According to PBEsol, a neutral vacant Si site (site 4 of 9) in ordered Sn0.4375Si0.5625 [Cm] (48-atom cell, Si-rich) (remark: doubtful: a label or description may not fit the structure that was computed) has a formation energy of -0.4 eV.

According to HSE06, La2CuPdO6 [P21/c] has a sizes of the largest moments within atomic spheres (Cu) of 0.76 μB.

At the PBEsol level, ordered SnS0.25Se0.5Te0.25 [P4/mmm] shows a volume of 27 Å³ per atom.

Measurements on Pr2CuO4 (I4/mmm) find a bulk modulus of 160 GPa (powder, 300 K, X-ray diffraction under pressure). According to r2SCAN+U, T′-Pr2CuO4 [I4/mmm] has a bulk modulus of 145 GPa.

According to r2SCAN, La2CuZnSi2 [P-6m2] has a resistivity times mean free path along worst axis of 103 ×10⁻¹⁶ Ω m² and a spin polarisation of current of 13 %.

According to r2SCAN, Y4Ga12Ge [Im-3m] has a unscreened plasma energy of free electrons of 4.54 eV, a lowest plasmon of 14.11 eV, a plasmonic quality −ε1/ε2 at 633 nm of 0.58, a sunlight absorbed by an opaque piece of 28 %, a daylight through a 10 nm film of 15 % and a mean interband ε2 from 800 to 2500 nm of 66.

According to r2SCAN, ordered MgZr0.5Ti0.5O3 [C2/m] has a lowest optical phonon at the zone centre (negative if imaginary) of -149.6 cm⁻¹, a mean electronic relative permittivity of 4.792 and a long-wavelength refractive index (mean over directions) of 2.189.

At the r2SCAN+rVV10 level, Fd-3m MgCu2(100) on I4/mmm Ba4Sb2O(001) (remark: this method failed a lab check: work of separation) shows a work of separation of 1.08 J/m².

At the PBEsol level, MnNi5 [Cmmm] shows a lowest optical phonon at the zone centre (negative if imaginary) of 192.3 cm⁻¹.

According to PBEsol, PbSi5 [C2/m] (+2.4% biaxial strain in the (001) plane) has an energy relative to the unstrained cell of 12.86 meV/atom and a mean in-plane stress, positive in tension of 3.682 GPa.

At the r2SCAN with spin–orbit coupling level, RbAgZnTe2 [Cmme] shows a valence spin splitting of 0.00 meV, a valence spin splitting coefficient α of 0.00 eV Å, a conduction spin splitting of 0.00 meV and a conduction spin splitting coefficient α of 0.00 eV Å.

At the r2SCAN level, YZr2Sn [Cmcm] shows a magnetic moment of 0.0 μB per atom.

According to r2SCAN+rVV10, Na3BiPu2Te6 [C2/m] has an energy above hull of 4 meV/atom, a cohesive energy of 3.48 eV/atom, a density of 6.53 g/cm³ and a formation energy with spin-orbit coupling of -1.078 eV/atom.

At the r2SCAN level, Ce5N4F [C2/m] shows a volume of 17 Å³ per atom.

At the r2SCAN+rVV10 with HSE06 band edges level, R-3m NiCl2(0001)/Fd-3m Ge(111) shows a valence offset (film less substrate) of -3.04 eV and a conduction offset (film less substrate) of 0.519 eV.

According to r2SCAN+rVV10 with HSE06 band edges, a Cl-for-O substitution in WO(P2O7) [C2/m] (site 4i at 0.01 0 0.76) (remark: further charges may be stable) has an emission width at 300 K (hole capture at charge 0) of 0.67 eV.

At the r2SCAN with spin–orbit coupling level, ScSb3S6 [P21/m] (remark: The undoped crystal's own electrons and holes change the coefficient by 10 μV/K or more up to 10¹⁸ per cm³ at 900 K, and the second set's often at heavier doping and lower temperature too. Those values hang on the gap, and on giving electrons and holes the same relaxation time. r2SCAN usually makes a gap too narrow. HSE06 gives these bands a gap of 1.38 eV) shows a undoped conductivity over relaxation time (best conducting, 600 K) of 0.00071 ×10¹⁸ per Ω m s, a undoped conductivity over relaxation time (best conducting, 900 K) of 0.024 ×10¹⁸ per Ω m s, a undoped conductivity over relaxation time (second, 600 K) of 0.00066 ×10¹⁸ per Ω m s, a undoped conductivity over relaxation time (second, 900 K) of 0.024 ×10¹⁸ per Ω m s, a undoped conductivity over relaxation time (third, 600 K) of 0.00024 ×10¹⁸ per Ω m s and a undoped conductivity over relaxation time (third, 900 K) of 0.0082 ×10¹⁸ per Ω m s.

At the r2SCAN+rVV10 shifted to the HSE06 gap level, Ag5AsSe4 [P1] shows a calculated onset above band gap of 0.43 eV, an onset of direct absorption at 10 per μm of 2.22 eV, a direct absorption at 589 nm of 3.8 per μm and an efficiency of an ideal solar cell 0.5 μm thick by direct absorption of 21.7 %.

According to GW (G0W0@r2SCAN), CdHg2Zn3Se6 [Pmm2] has a calculated band gap of 1.0 eV.

At the r2SCAN+rVV10 level, I4/mmm TiGa3(101)/P6/mmm SrPd5(0001) shows a work of separation of 4.20 J/m², a shortest distance across of 2.40 Å and a contact potential of -0.56 eV.

At the r2SCAN level, the (110) surface plane of V2FeGa [Ama2] (3.7 Å film) shows a surface energy of 2.3 J/m².

At the r2SCAN level, Ca2NiGa [R3m] shows a plasma energy of 4.5 eV, a root mean square Fermi speed of 0.51 ×10⁶ m/s, a coupling weighted logarithmic mean phonon energy of 8.3 meV, a coupling weighted root mean square phonon energy of 13 meV, a lambda times mean square phonon energy of 100 meV² and a phonon energy below which half of lambda lies of 8.8 meV.

According to r2SCAN with spin–orbit coupling, conduction-band electrons in BaLa2PtO5 [P4/mbm] has a Seebeck coefficient at 900 K (doping 1e+18 per cm³) of -672 μV/K, a Seebeck coefficient at 900 K (doping 1e+19 per cm³) of -474 μV/K, a Seebeck coefficient at 900 K (doping 1e+20 per cm³) of -280 μV/K and a Seebeck coefficient at 900 K (doping 1e+21 per cm³) of -115 μV/K.

According to r2SCAN+rVV10 with HSE06 band edges, a S-for-F substitution in SnB2O3F2 [P31m] (remark: further charges may be stable) has a zero phonon line (electron capture at charge 0) of 3.62 eV, a relaxation energy (electron capture at charge 0) of 0.91 eV, a mean phonon energy (electron capture at charge 0) of 69 meV, a lower bound on the Huang Rhys factor (electron capture at charge 0) of 13.2, a classical barrier to nonradiative capture (electron capture at charge 0) of 2.02 eV and an emission peak if radiative (electron capture at charge 0) of 2.71 eV.

At the PBEsol with spin–orbit coupling level, NiPtSi2 [P21/m] shows a root mean square Fermi speed of 0.50 ×10⁶ m/s, a coupling weighted logarithmic mean phonon energy of 19 meV, a coupling weighted root mean square phonon energy of 25 meV, a lambda times mean square phonon energy of 250 meV², a phonon energy below which half of lambda lies of 18 meV and a highest phonon energy of 53 meV.

At the r2SCAN+rVV10 level, Pb2GeS4 [P21/c] shows an electron mass (at 5° from the normal to the ab plane) of 0.40 m_e, an electron mass (at 5° from a) of 1.2 m_e and an electron mass (along b) of 1.4 m_e.

At the PET-OMAD-S (machine-learned potential) level, ZrTiSn [P4/nmm] shows a lowest optical phonon at the zone centre (negative if imaginary) of 85.71 cm⁻¹.

At the r2SCAN level, CePdGa [Pnma] shows a resistivity times mean free path along worst axis of 27.4 ×10⁻¹⁶ Ω m² and a spin polarisation of current of -10 %.

According to r2SCAN+rVV10, Pb2PtO4 [Pbam] has a shear modulus of 24 GPa and a Young's modulus of 62 GPa.

According to r2SCAN, Ba3Ag4Ga4 [Immm] has a reflectance (450 nm) of 58 %, a reflectance (550 nm) of 69 %, a reflectance (633 nm) of 71 % and a reflectance (650 nm) of 71 %.

According to r2SCAN, BiScSbO6 [P-31c] has a plasma frequency of 2.01 eV, a rms Fermi velocity of 2.64 ×10⁵ m/s, a resistivity times mean free path of 35.1 ×10⁻¹⁶ Ω m², a lowest plasma frequency of 1.75 eV, a highest plasma frequency of 2.46 eV and a resistivity times mean free path along best axis of 25.6 ×10⁻¹⁶ Ω m².

According to r2SCAN, the (001) surface of NaLiCO3 [P1] (ending in Na over Na and O, from the bulk band edges) has a surface ionization energy of 4.8 eV.